{"compound": "SiNO glass (atomic ratio Si:N:O = 36.4:18.2:45.5)", "system": "tellurium replacing silicon", "method": "HSE", "remark": "this method missed its lab check in oxides; a learned potential made the glass; HSE06 spreads holes too much in silica; often inside a band", "standard deviation of the site distribution of vertical levels for the 0 to +1 transition, referenced to the valence band top [eV]": 0.14, "standard deviation of the site distribution of vertical levels for the 0 to -1 transition, referenced to the valence band top [eV]": 0.43}
{"compound": "AsS₂", "space_group": "No. 5", "method": "HSE", "high-frequency relative permittivity": 6.68, "refractive index": 2.58, "optical birefringence": 0.671, "below-bandgap Fresnel reflectance": 0.195, "electronic contribution to the polarizability [Å³ per formula unit]": 11.0}
{"compound": "Ru2CuAl6", "space_group": "C2/c", "method": "OFR2", "density of states within about 0.4 eV of the Fermi energy [states/eV per atom]": 0.475}
{"compound": "AgBiBr₂Cl₄Fr₂", "space_group": "No. 139", "method": "GGA-PBEsol", "total (electronic + ionic) dielectric constant": 13.5}
{"compound": "MnP-type NiSi", "space_group": "Pnma", "system": "dilute Sc solute", "method": "r²SCAN", "remark": "it replaces Si; with a chemical potential of -0.31 eV for the replaced atom", "heat of solution with respect to the pure elemental solute [eV]": -0.20}
{"compound": "Cu2HgSiSe2S2", "space_group": "Fmm2", "system": "S vacancy", "method": "DD-RSH-CAM", "transition level (0/+2) above E_v [eV]": 0.59, "transition level (0/+2) below E_c [eV]": 1.12, "acceptor level (-1/0) above E_v [eV]": 1.51, "acceptor level (-1/0) below E_c [eV]": 0.20}
{"compound": "MgMnP", "space_group": "No. 62", "method": "r²SCAN", "bare plasma frequency ω_pl [eV]": 2.31, "√⟨v_F²⟩ [×10⁵ m/s]": 3.10, "ρλ [×10⁻¹⁶ Ω m²]": 30.7, "plasma frequency along the direction where it is lowest [eV]": 1.77, "Drude plasma energy (maximum over directions) [eV]": 2.77, "ρ_0λ along the best axis [×10⁻¹⁶ Ω m²]": 23.9}
{"compound": "GeI₂Sc₂", "space_group": "No. 166", "method": "HSE", "calculated band gap [eV]": 0.41}
{"compound": "Bi₂CoMnO₆", "space_group": "No. 15", "system": "temperature: 300 K", "method": "r²SCAN+U", "50% quantile of the κ_L-weighted phonon frequency distribution [cm⁻¹]": 42, "90% quantile of the κ_L-weighted phonon frequency distribution [cm⁻¹]": 200}
{"compound": "crystalline W3TaN4 on amorphous HfO2 with 2 O/nm² between them", "method": "r²SCAN", "remark": "a learned potential made the glass", "electrode work function (WF) after interface cleavage [eV]": 5.544, "W_sep (unrelaxed) [J m-2]": 2.060}
{"compound": "Ag₃MnO₄", "space_group": "No. 12", "method": "r²SCAN+U", "volume per atom [Å^3/atom]": 12.6}
{"compound": "diamond (carbon)", "system": "aluminum-aluminum pair (Al_C–Al_C)", "method": "HSE", "remark": "shallow levels aren't counted", "max. stable charge state [e]": 1, "lowest charge at which the defect is stable [e]": -2}
{"compound": "ordered Sc₀.₅Al₀.₅N", "space_group": "No. 26", "system": "iron replacing scandium, at the chemical potential limit most favorable to the defect", "method": "r²SCAN with HSE06 band edges", "formation energy (charge -3, Fermi level at VBM) [eV]": 12.04}
{"compound": "InGa5Sn4", "space_group": "P4/mmm", "method": "r²SCAN", "bandwidth of hyperbolic dispersion [eV]": 0.00, "mean imaginary part of the interband dielectric function from 800 to 2500 nm": 57}
{"compound": "orthorhombic Gd₂O₅Ti", "method": "r²SCAN", "total magnetic moment per atom [μ_B/atom]": 0.00}
{"compound": "sodium metathioborate (NaBS₂)", "space_group": "No. 167", "method": "r²SCAN", "electron DOS effective mass [m₀]": 7.9, "N_c at 300 K [per cm³]": 5.6e+20, "energy of the next conduction band above the lowest one [eV]": 0.00, "m_h* [m₀]": 0.85, "m*_DOS,h [m₀]": 1.1, "VB effective density of states at 300 K [per cm³]": 2.8e+19}
{"compound": "C₂H₇O₂N₃", "space_group": "No. 2", "experiment": "volume 7.98 Å³/atom (293 K, diffraction)", "method": "r²SCAN+rVV10", "volume per atom [Å^3/atom]": 7.6}
{"compound": "CaPd₄Y₃", "space_group": "No. 123", "method": "r²SCAN", "L* value": 78, "a* value": 5, "b* value": 18, "C*": 19}
{"compound": "Ni₉O₁₀", "space_group": "No. 2", "method": "HSE", "maximum absolute local magnetic moment on Ni (atomic-sphere integration) [μ_B]": 1.68}
{"compound": "BiIn3S4", "space_group": "Cc", "system": "interstitial H, in the growth that favours it most", "method": "r²SCAN+rVV10 with HSE06 band edges", "formation energy ΔE_f with the Fermi level at the center of the bandgap [eV]": 0.60}
{"compound": "CrB-type yttrium monosilicide", "system": "temperature: 600 K", "method": "r²SCAN", "median mean free path Λ of thermal energy carriers [nm]": 45, "median group velocity of heat-carrying phonons [km/s]": 3.5, "median heat-carrier lifetime [ps]": 12}
{"compound": "Ca₃InN₃(010) surface", "space_group": "No. 63", "system": "outermost layer In, subsurface Ca₂N₃, from the bulk band edges", "method": "r²SCAN", "conduction band minimum below the vacuum level [eV]": 3.13}
{"compound": "BaO", "system": "O migration by the vacancy mechanism, rock-salt, charge +2", "method": "CCSD(T) embedded in RPA+", "remark": "not checked against measurements", "1NN hop barrier (d = 3.92 Å) [eV]": 1.09}
{"compound": "single-layer bismuth oxychloride/zinc (0001) interface", "method": "r²SCAN+rVV10", "W_ad (unrelaxed) [J m-2]": 0.287, "interface distance d [Å]": 3.264, "work function Φ of the contact [eV]": 4.274, "vacuum level change (sheet-covered minus bare surface) [eV]": 0.148}
{"compound": "Cu₂P₂Th", "space_group": "No. 164", "method": "HSE", "calculated band gap [eV]": 0.35}
{"compound": "Nb₃O₆Sn", "space_group": "No. 193", "method": "r²SCAN", "n(O 2p) per atom summed over filled states": 4.8, "occupied O 2p band center relative to the Fermi level [eV]": -4.76}
{"compound": "CFeMgY₂", "space_group": "No. 123", "method": "r²SCAN", "worst-axis ρ_0λ [×10⁻¹⁶ Ω m²]": 34.0}
{"compound": "Hf2NiPdCu2Ga2", "space_group": "P-4m2", "method": "r²SCAN", "wavelength at the reflectance minimum [nm]": 410, "reflectance at the dip minimum [%]": 39}
{"compound": "monoclinic ZrO2", "space_group": "P21/c", "system": "Y on Zr's site next to interstitial H", "method": "HSE", "magnetic moment (q = +1) [μ_B]": 1, "magnetic moment (q = 0) [μ_B]": 0, "magnetic moment (q = -2) [μ_B]": 0}
{"compound": "C₃Hf₂SZr₂", "space_group": "No. 65", "system": "superlattice, 1/1 stacking", "method": "r²SCAN", "Zr–neighbour distance averaged over the 6 closest atoms [Å]": 2.411}
{"compound": "AsBr₆Fr₂Na", "space_group": "No. 225", "method": "HSE", "calculated band gap [eV]": 3.19}
{"compound": "BaPdInSn2", "space_group": "I4mm", "method": "r²SCAN", "absorption cross section per unit volume of a small sphere in water from 400 to 700 nm [μm²/μm³]": 20, "absorption cross section per unit volume of a small sphere in water from 700 to 1350 nm [μm²/μm³]": 5.3}